{"compound": "CsSr2Nb3O10", "space_group": "P4/mmm", "method": "DFT (r2SCAN)", "energy of formation [eV per atom]": -3.07}
{"compound": "MgGeSe3", "space_group": "R-3", "method": "DFT (PBEsol)", "density of states within about 0.2 eV of the Fermi level [states/eV per atom]": 0.109, "shear modulus (Hill average) [GPa]": 21.42, "Young's modulus (Hill average) [GPa]": 57.60, "elastic constant C11 [GPa]": 102.6, "elastic constant C12 [GPa]": 54.29, "elastic constant C13 [GPa]": 39.36}
{"compound": "chalcopyrite CuTlSe2", "method": "DFT (PBEsol)", "energy of formation [eV per atom]": -0.21, "measured": "formation enthalpy -97.91 kJ/mol (298 K, EMF)"}
{"compound": "Ni2MnReO6", "space_group": "R3", "method": "DFT (r2SCAN)", "energy of formation [eV per atom]": -1.54}
{"compound": "TiVB2", "space_group": "P4/mmm", "method": "DFT-LDA", "lowest optical phonon at the zone centre (negative if imaginary) [cm⁻¹]": 248.1}
{"compound": "VMn2Zn", "space_group": "Fm-3m", "method": "DFT (r2SCAN)", "density [g/cm³]": 6.76, "energy above competing phases [meV/atom]": -11, "cohesive energy [eV/atom]": 3.33, "states at Fermi level [per eV per atom]": 0.52}
{"compound": "Cs3MgIBr4", "space_group": "I4/mcm", "method": "DFT (r2SCAN)", "density [g/cm³]": 3.76, "energy above competing phases [meV/atom]": 3, "cohesive energy [eV/atom]": 3.05}
{"compound": "WHICl", "space_group": "P21/m", "method": "r²SCAN+U+rVV10", "largest atomic moment [μB]": 1.04, "magnetisation [T]": 0.00, "lead of parallel spins over the best other order [meV per magnetic atom]": -510}
{"compound": "B1 lead monotelluride", "method": "revTPSS", "volume [Å³ per atom]": 34.2, "measured": "volume 33.73 Å³/atom (diffraction)"}
{"compound": "FrCaI3", "space_group": "P6_3/mmc", "method": "r²SCAN+rVV10", "energy of formation [eV per atom]": -1.82}
{"compound": "Ga2AlN3", "space_group": "I-4m2", "system": "+1.5% shear strain between [100] and [001]", "method": "DFT (PBEsol)", "remark": "without LO-TO splitting", "top optical phonon [cm⁻¹]": 733}
{"compound": "K4CdAs2", "space_group": "R-3m", "method": "DFT (PBEsol)", "volume [Å³ per atom]": 37.1, "measured": "volume 38.42 Å³/atom (diffraction)"}
{"compound": "LiTm(TeO3)2", "space_group": "R3", "method": "r²SCAN+rVV10", "remark": "4f moments left out", "net moment [μB per atom]": 0.00}
{"compound": "Fe4Ir4B", "space_group": "P4/mmm", "method": "DFT (r2SCAN)", "density [g/cm³]": 14.53, "energy above competing phases [meV/atom]": 124, "cohesive energy [eV/atom]": 6.02, "states at Fermi level [per eV per atom]": 0.48}
{"compound": "WMoC", "space_group": "I-4m2", "method": "DFT (r2SCAN)", "bulk modulus [GPa]": 315}
{"compound": "InGaN2", "space_group": "R3m", "system": "+3% uniaxial strain along [0001], other dimensions held", "method": "DFT (PBEsol)", "mean distance to the nearest neighbour [Å]": 2.016, "shortest distance from Ga to its first shell of neighbours [Å]": 1.954, "longest distance from Ga to its first shell of neighbours [Å]": 2.036}
{"compound": "Sn2SiS4", "space_group": "P2_1", "method": "r²SCAN+rVV10", "net moment [μB per atom]": 0.00}
{"compound": "CsAg3S2", "space_group": "P-3m1", "method": "r²SCAN+rVV10", "density [g/cm³]": 4.98, "energy above competing phases [meV/atom]": 21, "cohesive energy [eV/atom]": 3.23}
{"compound": "Sr2ZnP2", "space_group": "Ibam", "method": "r²SCAN, with polar phonons by Feynman's polaron", "mass of the electrons' large polaron [mₑ]": 0.795}
{"compound": "B2 IrAl", "space_group": "Pm-3m", "system": "-0.5% biaxial strain in the (001) plane", "method": "DFT (PBEsol)", "Drude plasma energy (mean over directions) [eV]": 4.346, "Drude plasma energy (in the basal plane) [eV]": 4.273, "Drude plasma energy (along c) [eV]": 4.488, "resistivity times mean free path, ρλ (mean over directions) [10⁻¹⁶ Ω m²]": 23.59, "resistivity times mean free path, ρλ (in the basal plane) [10⁻¹⁶ Ω m²]": 25.46, "resistivity times mean free path, ρλ (along c) [10⁻¹⁶ Ω m²]": 20.56}
{"compound": "CsV2OS2", "space_group": "P4/mmm", "method": "DFT (r2SCAN)", "density [g/cm³]": 4.38, "energy above competing phases [meV/atom]": -81, "cohesive energy [eV/atom]": 4.91, "states at Fermi level [per eV per atom]": 0.22}
{"compound": "ZrTiH2", "space_group": "Pmmm", "method": "DFT (r2SCAN)", "density [g/cm³]": 5.09, "cohesive energy [eV/atom]": 4.19, "states at Fermi level [per eV per atom]": 0.441}
{"compound": "LiFe2OF5", "space_group": "I41md", "method": "r²SCAN+U", "density [g/cm³]": 3.93, "energy above competing phases [meV/atom]": 2}
{"compound": "InTi4N3", "space_group": "P6_3/mmc", "method": "DFT (PBEsol)", "net moment [μB per atom]": 0.00}
{"compound": "LaZn", "space_group": "Pm-3m", "method": "DFT (PBEsol)", "elastic constant C44 [GPa]": 39.37, "Poisson's ratio (Hill average)": 0.284, "longitudinal speed of sound in a polycrystal [km/s]": 3.633, "transverse speed of sound in a polycrystal [km/s]": 1.995, "elastic Debye temperature [K]": 226.2}
{"compound": "PbSnS2", "space_group": "Pmc21", "method": "hybrid DFT (HSE06)", "calculated band gap [eV]": 1.28, "measured": "PbSnS2 (Pnma): optical gap 1.05 eV"}
{"compound": "In2O3 (diindium trioxide)", "space_group": "R3m", "method": "DFT (PBEsol)", "remark": "doubtful", "static permittivity": 16.9}
{"compound": "TlYSnS3", "space_group": "P3m1", "method": "DFT (r2SCAN)", "energy of formation [eV per atom]": -1.27}
{"compound": "AgTaO3", "space_group": "R-3c", "method": "DFT (r2SCAN)", "electronic permittivity by r2SCAN": 5.95}
{"compound": "Sn3S2Se4", "space_group": "C2/m", "system": "C2/m order with 33% unlike pairs", "method": "PET-OMat-S+D3(BJ) (machine-learned potential)", "volume [Å³ per atom]": 24.8}
{"compound": "CoMo(OH)6", "space_group": "P1", "method": "r²SCAN+U+rVV10", "density [g/cm³]": 4.20, "energy above competing phases [meV/atom]": 53}
{"compound": "fcc lanthanum metal", "space_group": "Fm-3m", "method": "DFT (PBEsol)", "density of states within about 0.2 eV of the Fermi level [states/eV per atom]": 1.792, "mean Fermi velocity [10⁵ m/s]": 4.546, "Drude plasma energy (mean over directions) [eV]": 5.975, "resistivity times mean free path, ρλ (mean over directions) [10⁻¹⁶ Ω m²]": 7.068}